Within PBEsol, cubic indium mononitride (+1.2% biaxial strain in the (001) plane) is found to have a lowest Γ-point phonon frequency excluding acoustic modes (imaginary reported as negative) of 437.6 cm^-1, a lattice thermal conductivity (κ_xx + κ_yy + κ_zz)/3 at 300 K of 114.4 W/(m K), a lattice thermal conductivity κ_⊥ (normal to c) at 300 K of 115.0 W/(m K), a c-axis lattice thermal conductivity at 300 K of 113.1 W/(m K) and a lattice thermal conductivity (κ_xx + κ_yy + κ_zz)/3 at 300 K with one isotope per element of 115.9 W/(m K). In experiments on unstrained InN (P63mc), the thermal conductivity is 120 W/(m K) (295 K). In experiments on unstrained InN (wurtzite, P63mc), the thermal conductivity is 1 W/(cm K), or 100 W/(m K) (300 K).
Nb₂AlC (niobium aluminum carbide) (R3m) was studied in PBEsol, where its lowest Γ-point phonon frequency excluding acoustic modes (imaginary reported as negative) equals 178.3 cm^-1.
Within r2SCAN+D3(BJ), rhombohedral moly disulfide (-2% uniaxial strain along [1-100]) is found to have a lowest Γ-point phonon frequency excluding acoustic modes (imaginary reported as negative) of 290.0 cm^-1.
the W-Ni-In compound WNi₃In₂ (P4/mmm) was studied in PBEsol, where its lowest Γ-point phonon frequency excluding acoustic modes (imaginary reported as negative) equals 80.19 cm^-1.